First-principles data

Ba2B4Se13 (P21/c) by HSE06 -> mean atomic volume 26 A^3/atom [observed: volume 24.36 Å³/atom (diffraction)]
tetragonal As4 Cu1 La2 Rh3 (P-4m2) by r2SCAN -> perceptual lightness L* 68, a* coordinate in CIELAB color space 2, CIELAB yellow-blue coordinate b* -3, colour coordinate C* (CIELAB) 3
rhombohedral Gd1 Po2 Tl1 (R-3m) by r²SCAN+rVV10 -> separation of the two highest valence bands in the VBM spin channel 0.70 eV
CaSn2Se3 (Immm), holes by r²SCAN with spin–orbit coupling (remark: The undoped crystal's own electrons and holes change the coefficient by 10 μV/K or more up to 10¹⁹ per cm³ at 900 K, and the second set's often at heavier doping and lower temperature too. Those values hang on the gap, and on giving electrons and holes the same relaxation time. r2SCAN usually makes a gap too narrow. HSE06 gives these bands a gap of 0.72 eV) -> highest power factor normalised by the relaxation time at 300 K 20 ×10¹⁰ W/(m K² s), highest power factor normalised by the relaxation time at 600 K 45 ×10¹⁰ W/(m K² s), highest power factor normalised by the relaxation time at 900 K 69 ×10¹⁰ W/(m K² s)
orthorhombic Cu1 P1 Pt1 S2 (Cmc2₁), electron carriers by r²SCAN with spin–orbit coupling (remark: The undoped crystal's own electrons and holes change the coefficient by 10 μV/K or more up to 10¹⁹ per cm³ at 300 K, up to 10²⁰ at 600 K and up to 10²⁰ at 900 K, and the second set's often at heavier doping and lower temperature too. Those values hang on the gap, and on giving electrons and holes the same relaxation time. r2SCAN usually makes a gap too narrow. HSE06 gives these bands a gap of 0.71 eV) -> highest power factor normalised by the relaxation time at 300 K 19 ×10¹⁰ W/(m K² s), highest power factor normalised by the relaxation time at 600 K 50 ×10¹⁰ W/(m K² s), highest power factor normalised by the relaxation time at 900 K 71 ×10¹⁰ W/(m K² s)
orthorhombic In3 Sc2 (Fdd2) by r2SCAN -> elastic constant C44 38.0 GPa, elastic constant C55 41.1 GPa, elastic constant C66 18.7 GPa
monoclinic C₁₄H₁₆N₂O₂S₄ (P2₁/c) by r²SCAN+rVV10 -> electron DOS effective mass 6.9 m₀, conduction band effective density of states Nc at 300 K 4.5e+20 per cm³, energy separation between the two lowest conduction bands 0.00 eV, hole effective mass 20 m₀, valence-band density-of-states effective mass 14 m₀, hole effective density of states (Nv) at 300 K 1.3e+21 per cm³
rhombohedral Au1 Pd2 Rh1 Sc4 (R-3m) by HSEsol -> near-Fermi-level density of states (DOS, window half-width ≈ 0.4 eV) 0.474 states/eV per atom
tetragonal Mg1 Pd9 Ti2 (P4/mmm) by HSEsol -> near-Fermi-level density of states (DOS, window half-width ≈ 0.4 eV) 0.373 states/eV per atom
monoclinic Ba1 Br6 Ge1 Rb2 (P2₁/c) by r²SCAN+rVV10 -> 4p orbital population per Rb atom (occupied states) 6.0, occupied Rb 4p band center relative to the valence band maximum -9.75 eV, 5p orbital population per Ba atom (occupied states) 6.0, occupied Ba 5p band center relative to the valence band maximum -11.85 eV, 4s orbital population per Ge atom (occupied states) 2.0, occupied Ge 4s band center relative to the valence band maximum -5.83 eV
half-Heusler NiZnSb, (100) face, top layer ZnSb, then Ni and, on the other side, top layer Ni, then ZnSb by r2SCAN -> mean surface excess energy per unit area 1.31 J m-2, average of the principal surface stresses (mean of both faces, tension positive) 0.5 N/m
monoclinic Cs1 I8 Mn1 Tl2 (P2/m) by r²SCAN+U+rVV10 -> first-neighbor distance r(Mn–I) 2.84 angstrom, shortest I–I distance 3.31 angstrom, first-neighbor distance r(Tl–I) 3.48 angstrom, first-neighbor distance r(Cs–I) 3.81 angstrom
monoclinic AlNbO₄, 2p3/2 core orbital of aluminum by HSE06 -> core-level-to-VBM binding energy difference 70.55 eV
trigonal Ca4 H2 O5 (P-3m1) by r²SCAN+rVV10 -> energy above the convex hull 11 meV/atom, cohesive energy (E_coh) 5.24 eV/atom, ρ 3.02 g/cm^3
trigonal Fr1 K2 O8 P2 Yb1 (P-3m1) by r2SCAN -> effective mass of holes in the a–b plane 9.9 m₀, hole effective mass along the c axis 15 m₀
monoclinic Cs3 La1 S6 Y2 (C2/m) by r²SCAN+rVV10 -> Cs rms displacement from equilibrium along a, ⟨u_a²⟩^(1/2), at 298 K 0.137 angstrom, rms vibrational amplitude of Cs in the b direction at 298 K 0.137 angstrom, u_rms of Cs along c at 298 K 0.117 angstrom, La rms displacement from equilibrium along a, ⟨u_a²⟩^(1/2), at 298 K 0.086 angstrom, rms vibrational amplitude of La in the b direction at 298 K 0.086 angstrom, u_rms of La along c at 298 K 0.099 angstrom
Sb4Se3 (R-3m), electrons by HSE06 with spin–orbit coupling -> thermoelectric power (TEP) at 300 K with doping of 1e+18 per cubic centimetre 36 μV/K, thermoelectric power (TEP) at 300 K with doping of 1e+19 per cubic centimetre 37 μV/K, thermoelectric power (TEP) at 300 K with doping of 1e+20 per cubic centimetre 46 μV/K, thermoelectric power (TEP) at 300 K with doping of 1e+21 per cubic centimetre -37 μV/K
beta-Ga₂O₃ (C2/m), Zr_{Ga}–Zn_{Ga} center by HSE06 -> magnetic moment (q = +1) 1 μB, magnetic moment (q = 0) 0 μB
monoclinic ordered WSe₀.₅S₁.₅ (Pm), at a temperature of 300 K by r²SCAN+rVV10 -> upper cut-off frequency enclosing 50% of the integrated spectral thermal conductivity κ(ω) 77 cm^-1, upper cut-off frequency enclosing 90% of the integrated spectral thermal conductivity κ(ω) 124 cm^-1
monoclinic Fe1 Mn3 O16 P4 (Cm) by r²SCAN+U -> 2p orbital population per O atom (occupied states) 5.0, occupied O 2p band center relative to the valence band maximum -3.39 eV
rhombohedral Co1 F8 K3 Rb3 (R-3m) by r²SCAN+U -> energy above the convex hull 42 meV/atom, ρ 3.18 g/cm^3
rhombohedral ordered Cd₀.₅Hg₀.₂₅Zn₀.₂₅S (R3m), +2% uniaxial deformation along [1-100] by r2SCAN -> min. optical phonon freq. at Γ (imag. as negative) 24.43 cm^-1
tetragonal Ga1 Nb2 Pb1 Sb2 (P-4m2), keeping the GeNb₂GaSb₂ lattice by HSE06 -> near-Fermi-level density of states (DOS, window half-width ≈ 0.2 eV) 0.284 states/eV per atom
tetragonal Cu1 Ga2 Nb1 (P4/mmm), (100) face by r2SCAN -> E_surf 1.8 J m-2
tetragonal Ac1 Cl1 O1 (P4/nmm) by r2SCAN -> elastic constant C11 131 GPa, elastic constant C12 43.9 GPa, elastic constant C13 51.4 GPa, elastic constant C33 92.1 GPa, elastic constant C44 29.1 GPa, elastic constant C66 52.2 GPa
tetragonal Co1 Fe1 O4 Rh1 (P4₁22) by r²SCAN+U -> energy above the convex hull 0.0 meV/atom, ρ 6.14 g/cm^3
CaTiO3/LaAlO3 on LSAT(001) by a dielectric-dependent hybrid with spin–orbit coupling -> VBM of CaTiO₃ relative to LaAlO₃ 0.091 eV, calculated energy gap of CaTiO₃ 3.886 eV, calculated energy gap of LaAlO₃ 5.449 eV
rhombohedral Ba2 Ca1 F12 Mg3 (R-3m) by r2SCAN -> shear modulus 26.6 GPa, modulus of elasticity 70.7 GPa, Poisson's ratio (μ) 0.33, ρ 4.11 g/cm^3, bulk modulus under hydrostatic loading 69.3 GPa, universal anisotropy 0.10
triclinic Ca3 Ge1 O9 Si2 (P-1) by r²SCAN shifted to the HSE06 gap -> refractive index at 589 nm in a direction 26° from the b axis 1.65, refractive index at 589 nm in a direction 36° from the a axis 1.65, refractive index (589 nm, 32° from c) 1.67
corundum-type In2O3 (R-3c), Cr on In's site by r²SCAN with HSE06 band edges -> charge-state transition level (+3/+2) referenced to the VBM 0.95 eV, charge-state transition level (+3/+2) under the CBM 1.79 eV, charge-state transition level (+2/+1) referenced to the VBM 1.30 eV, charge-state transition level (+2/+1) under the CBM 1.44 eV, charge-state transition level (+1/0) referenced to the VBM 1.87 eV, charge-state transition level (+1/0) under the CBM 0.86 eV
rhombohedral Sb₂Te₃(0001)/rhombohedral Al₂O₃(0001) interface by r²SCAN+rVV10 -> interfacial work of separation 0.424 J m-2, closest atomic contact across the interface 3.00 angstrom, interface dipole -0.717 eV
hexagonal Au1 C3 Ta4 (P6₃/mmc) by r2SCAN -> elastic constant C11 477 GPa, elastic constant C12 167 GPa, elastic constant C13 183 GPa, elastic constant C33 424 GPa, elastic constant C44 93.2 GPa